| compound | symmetry | system | functional | remark | result | experimental value |
|---|---|---|---|---|---|---|
| β-CuSCN | P6₃mc | hole carriers | r²SCAN with spin–orbit coupling | - | thermopower at 900 K for a doping level of 1e+18 cm⁻³ 706 μV/K; thermopower at 900 K for a doping level of 1e+19 cm⁻³ 508 μV/K; thermopower at 900 K for a doping level of 1e+20 cm⁻³ 312 μV/K; thermopower at 900 K for a doping level of 1e+21 cm⁻³ 132 μV/K | - |
| Zr2Rh2In3 | C2/m | - | DFT-r2SCAN | - | principal component of the electric field gradient at the zirconium site 2.95 ×10²¹ V/m²; EFG asymmetry parameter η at the Zr site 0.90; size of the Zr NMR quadrupolar coupling C_Q 12.6 MHz; highest ν_NQR(Zr) 3.38 MHz; principal component of the electric field gradient at the rhodium site 5.11 ×10²¹ V/m²; EFG asymmetry parameter η at the Rh site 0.66 | - |
| Cl7 Cr2 Rb3 | I4/mmm | - | r²SCAN+U+rVV10 | - | cell volume per atom 26.3 Å³/atom | - |
| C1 N1 Sn2 V4 | P3̄m1 | - | DFT-r2SCAN | - | optical absorption per unit volume of a small spherical particle in water between 400 and 700 nm 14 μm²/μm³; optical absorption per unit volume of a small spherical particle in water between 700 and 1350 nm 5.4 μm²/μm³ | - |
| O1 Sc2 | I4₁/amd | - | DFT (LDA) | - | mean density of states in a window of roughly ±0.2 eV centred on E_F 0.811 states/eV per atom | - |
| Mn2RhS4 | P4122 | - | DFT-r2SCAN | - | electron band mass 1.40 mₑ | - |
| Fr2 Pd1 Te2 | Immm | - | r²SCAN+rVV10 shifted to the HSE06 gap | - | refractive index for 589 nm light polarised parallel to the a-axis 5.09; n (E ∥ b, λ = 589 nm) 3.23; refractive index at 589 nm for light polarized along c 2.47 | - |
| Ca1 Eu1 F8 Na2 | I4̄m2 | - | DFT-r2SCAN | - | mean net atomic charge of Na from Bader analysis 0.91 e; mean net atomic charge of Ca from Bader analysis 1.70 e; mean net atomic charge of Eu from Bader analysis 2.46 e; mean net atomic charge of F from Bader analysis -0.75 e | - |
| Ga1 Ir2 La2 | C2/c | - | DFT-r2SCAN | - | La 5d partial density of states at the Fermi level per eV per La atom 0.40; La 4f partial density of states at the Fermi level per eV per La atom 0.057; Ir 5d partial density of states at the Fermi level per eV per Ir atom 0.31; Ga 4s partial density of states at the Fermi level per eV per Ga atom 0.029; Ga 4p partial density of states at the Fermi level per eV per Ga atom 0.38 | - |
| As1 O4 Ru1 | I4₁md | - | DFT-r2SCAN | - | reflectance at 450 nm 22 %; reflectance at 550 nm 24 %; reflectance at 633 nm 27 %; reflectance at 650 nm 27 % | - |
| Ge1 Ru1 S1 | Pmn2₁ | - | DFT-r2SCAN | - | elastic stiffness C11 253 GPa; elastic stiffness C12 47.9 GPa; elastic stiffness C13 104 GPa; elastic stiffness C22 341 GPa; elastic stiffness C23 96.0 GPa; elastic stiffness C33 297 GPa | - |
| Sr2ScF7 | P21/c | - | DFT-r2SCAN | - | F_vib(50 K) 47 meV atom⁻¹; F_vib(100 K) 45 meV atom⁻¹; F_vib(200 K) 33 meV atom⁻¹; F_vib(298 K) 11 meV atom⁻¹; F_vib(600 K) -95 meV atom⁻¹; F_vib(1000 K) -293 meV atom⁻¹ | - |
| TaFe2Ir | P4/mmm | - | DFT-r2SCAN | - | interband part of Im ε(ω) at a photon energy of 3 eV 20; interband part of Im ε(ω) at a photon energy of 5 eV 12 | - |
| A15 Cr₃Ga | - | - | DFT-PBE | - | ΔE_f -0.04 eV atom⁻¹ | formation enthalpy = -47.2 kJ/mol (powder, 298 K, direct synthesis calorimetry) |
| Ag2 Ga8 Zn3 | Cmmm | - | DFT-r2SCAN | - | ΔE_f 0.09 eV atom⁻¹ | - |
| tetragonal CaO₂ (001) grown on tetragonal RbN₃ (001) | - | - | r²SCAN+rVV10 | - | ideal work of separation 0.283 J/m²; closest atomic contact across the interface 2.58 Å; interfacial dipole 0.000517 eV | - |
| Br6 Li2 U1 | C2/m | - | r²SCAN+U | - | principal component of the electric field gradient at the lithium site -0.047 ×10²¹ V/m²; EFG asymmetry parameter η at the Li site 0.32; size of the Li NMR quadrupolar coupling C_Q 0.046 MHz; highest ν_NQR(Li) 0.023 MHz | - |
| Ba1 Mn2 N3 | Cmcm | - | DFT-r2SCAN | - | elastic stiffness C44 5.2 GPa; elastic stiffness C55 7.9 GPa; elastic stiffness C66 20.1 GPa | - |
| CaTe2 | Pa-3 | - | r²SCAN+rVV10 | - | density of states effective mass for electrons 7.9 mₑ; N_c at 300 K 5.6e+20 per cm³; energy difference between the first and second conduction bands 0.00 eV; hole effective mass m_h* 1.3 mₑ; density of states effective mass of holes 6.6 mₑ; valence band effective density of states N_v at 300 K 4.3e+20 per cm³ | - |
| Cu2CrSe4 | - | Bi substituting for Cu in a sheet, 1 in 8 | DFT-HSE06 | - | ionisation energy 5.50 eV | - |
| Th2RuPt3Si4 | P-4m2 | - | DFT-r2SCAN | - | principal component of the electric field gradient at the thorium site 11.9 ×10²¹ V/m²; size of the Th NMR quadrupolar coupling C_Q 895 MHz; highest ν_NQR(Th) 267 MHz; principal component of the electric field gradient at the ruthenium site -13.0 ×10²¹ V/m²; EFG asymmetry parameter η at the Ru site 0.00 | - |
| As1 Sb1 Sc1 Y1 | R3m | - | DFT-HSE06 | without LO-TO splitting | highest phonon wavenumber at q = 0 (without LO–TO splitting) 248 cm-1 | - |
| tetragonal MnAl (001) contact on monoclinic ScAl₃N₄ (010) [wurtzite (11-20)] | - | - | r²SCAN+rVV10 with HSE06 band edges | this method failed a lab check: a barrier's change between two metals on one substrate | electron injection barrier 2.10 eV; hole injection barrier 2.94 eV | - |
| Cd1 Mg1 Se2 | R3m | In_Cd defect | DD-RSH-CAM | further charges may be stable | transition level ε(+1/0) measured from the VBM 2.98 eV; transition level ε(+1/0) measured down from the CBM 0.04 eV | - |
| Mo4 Nb3 W2 | P3̄m1 | - | DFT-r2SCAN | - | Nb 4d partial density of states at the Fermi level per eV per Nb atom 0.35; W 5d partial density of states at the Fermi level per eV per W atom 0.33; Mo 4d partial density of states at the Fermi level per eV per Mo atom 0.37 | - |
| interface between Mo₂S₃ and AlGaN₂ (101̄0) | - | - | DFT-r2SCAN | - | specific interfacial energy 1.73 J/m² | - |
| (202̄1) Ni1 Pd1 Si1 surface | P6̄2m | spin polarisation off | DFT-r2SCAN | - | surface energy σ 1.84 J/m² | - |
| B1 Mn2 Pt6 | Fm3̄m | - | DFT-r2SCAN | metallic, and in good metals electrons carry most of the heat | B/G 3.76; P-wave velocity V_P 4.24 km s⁻¹; transverse sound velocity 1.88 km s⁻¹; v_m 2.12 km s⁻¹; θ_Debye 259 K; minimum lattice thermal conductivity 0.75 W/m-K | - |
| rock-salt YbSe | Fm3̄m | - | AM05 | - | compression modulus 57 GPa | bulk modulus = 61 GPa (powder, high-pressure X-ray diffraction) |
| Ho6 Ni2 Sn1 | Immm | - | DFT-r2SCAN | - | 5p orbital population per Sn atom (occupied states) 3.1; barycentre of the filled part of the Sn 5p band referenced to the Fermi energy -2.52 eV | - |
| Al1 Ga1 In1 N3 | P3m1 | - | DFT-PBEsol | doubtful | direction-averaged optical dielectric constant 6.798; mean phonon thermal conductivity κ_ph at a temperature of 300 K 62.17 W/m-K; lattice contribution to the thermal conductivity normal to the c axis at 300 K 73.63 W/m-K; lattice contribution to the c-axis thermal conductivity at 300 K 39.24 W/m-K; average lattice thermal conductivity of the isotopically pure crystal at 300 K 63.73 W/m-K; static refractive index n(0) averaged over directions 2.607 | - |
| Cl8 In3 Mn1 Tl3 | R3̄m | - | r²SCAN+U+rVV10 shifted to the HSE06 gap | - | computed absorption onset relative to the band gap 0.17 eV; threshold energy for direct absorption of 10 per micrometer 3.41 eV; coefficient of direct absorption for 589 nm light 0.00 per μm; ideal PCE at 0.5 μm absorber thickness (direct transitions only) 8.1 % | - |